Simulation summary

* CrNaH<sub>4</sub> in P2<sub>1</sub>: HSE06 hybrid DFT theoretical E<sub>g</sub>^dir 1.99 eV
* Sb<sub>2</sub>S<sub>3</sub> in P2<sub>1</sub>/m: r2SCAN+rVV10 theoretical E<sub>g</sub>^dir 1.01 eV; vs measured: Sb2S3 (Pnma): smallest direct gap 1.72 eV (single crystal, optical absorption)
* MgLi<sub>2</sub>S<sub>2</sub> in R3m: r2SCANh theoretical E<sub>g</sub>^dir 4.82 eV, mass per unit volume 1.80 g/cm^3, energy relative to competing phases 37 meV per atom
* S<sub>2</sub>O<sub>4</sub>Cl<sub>2</sub> in P1: HSE06 hybrid DFT theoretical E<sub>g</sub>^dir 5.38 eV
* AlZn<sub>2</sub>CuSe<sub>4</sub> in I-42m: r2SCANh theoretical E<sub>g</sub>^dir 2.18 eV, mass per unit volume 5.04 g/cm^3, energy relative to competing phases 0 meV per atom
* ordered Rb<sub>0.5</sub>K<sub>0.5</sub>Cl in R-3m: HSE06 hybrid DFT theoretical E<sub>g</sub>^dir 6.45 eV
* Mn<sub>2</sub>NaAsS in I4mm: r2SCAN meta-GGA theoretical E<sub>g</sub>^dir 1.26 eV
* P<sub>2</sub>Te<sub>3</sub> in Cm: r2SCAN+rVV10 theoretical E<sub>g</sub>^dir 0.31 eV
* CrSeBr in Pmmn: HSE06 hybrid DFT theoretical E<sub>g</sub>^dir 1.07 eV
* Fe<sub>4</sub>K<sub>4</sub>O<sub>7</sub>Cl<sub>2</sub> in P-3: DFT (PBE) theoretical E<sub>g</sub>^dir 1.55 eV
* TaRb<sub>2</sub>SbO<sub>6</sub> in P-6m2: HSE06 hybrid DFT theoretical E<sub>g</sub>^dir 4.30 eV
* Cr<sub>2</sub>Li<sub>2</sub>Si<sub>2</sub>O<sub>11</sub> in P1: HSE06 hybrid DFT theoretical E<sub>g</sub>^dir 4.14 eV
* SrNiO2 in Cmcm: HSE06 hybrid DFT theoretical E<sub>g</sub>^dir 3.12 eV
* BiNa<sub>3</sub>O<sub>4</sub> in P2/c: r2SCAN meta-GGA theoretical E<sub>g</sub>^dir 1.69 eV; vs measured: band gap 2.61 eV (monoclinic, powder)
* Cr<sub>2</sub>Mn<sub>2</sub>LiO<sub>8</sub> in Imm2: r2SCAN meta-GGA theoretical E<sub>g</sub>^dir 0.19 eV
* Hg<sub>5</sub>KBr<sub>11</sub> in C2/m: HSE06 hybrid DFT theoretical E<sub>g</sub>^dir 3.40 eV
* CdAgTlSe<sub>2</sub> in P2<sub>1</sub>/m: HSE06 hybrid DFT theoretical E<sub>g</sub>^dir 1.07 eV
* BeF2 in F-43m: DFT (PBE) theoretical E<sub>g</sub>^dir 8.16 eV
* SnCd<sub>2</sub>GeAs<sub>4</sub> in I-4: HSE06 hybrid DFT theoretical E<sub>g</sub>^dir 0.41 eV
* rutile PdO<sub>2</sub>: HSE06 hybrid DFT theoretical E<sub>g</sub>^dir 0.57 eV, mass per unit volume 7.39 g/cm^3, energy relative to competing phases 173 meV per atom; vs measured: density 7.44 g/cm³ (rutile, powder, pycnometric)
* KNiAsO4 in R-3: HSE06 hybrid DFT theoretical E<sub>g</sub>^dir 4.78 eV
* Be<sub>2</sub>ZnN<sub>2</sub> in P6<sub>3</sub>mc: r2SCANh theoretical E<sub>g</sub>^dir 3.58 eV, mass per unit volume 4.55 g/cm^3
* hexagonal NH<sub>4</sub>F: DFT (PBE) theoretical E<sub>g</sub>^dir 6.18 eV
* FeTeSe in Pmn2<sub>1</sub>: HSE06 hybrid DFT theoretical E<sub>g</sub>^dir 1.51 eV
* ZrCdF<sub>6</sub> in Fm-3m: HSE06 hybrid DFT theoretical E<sub>g</sub>^dir 8.51 eV, mass per unit volume 3.46 g/cm^3, energy relative to competing phases -44 meV per atom
* SnKF<sub>3</sub> in P-1: HSE06 hybrid DFT theoretical E<sub>g</sub>^dir 4.37 eV
* Cu6TaVS8 in F-43m: HSE06 hybrid DFT theoretical E<sub>g</sub>^dir 2.39 eV
* Mg<sub>2</sub>AsN<sub>3</sub> in Cmc2<sub>1</sub>: HSE06 hybrid DFT theoretical E<sub>g</sub>^dir 4.22 eV
* KLuCl4 in P2/c: HSE06 hybrid DFT theoretical E<sub>g</sub>^dir 6.80 eV
* Na<sub>4</sub>Te<sub>2</sub>CO<sub>3</sub> in P-6m2: HSE06 hybrid DFT theoretical E<sub>g</sub>^dir 1.68 eV
* SnPbF<sub>4</sub> in P2<sub>1</sub>/m: r2SCAN meta-GGA theoretical E<sub>g</sub>^dir 4.22 eV; vs measured: SnPbF4 (fluorite, Fm-3m): band gap 3.5 eV (quenched to room temperature)
* SrCdGeSe4 in No. 40: HSE06 hybrid DFT theoretical E<sub>g</sub>^dir 2.41 eV; vs measured: band gap 1.9 eV (orthorhombic)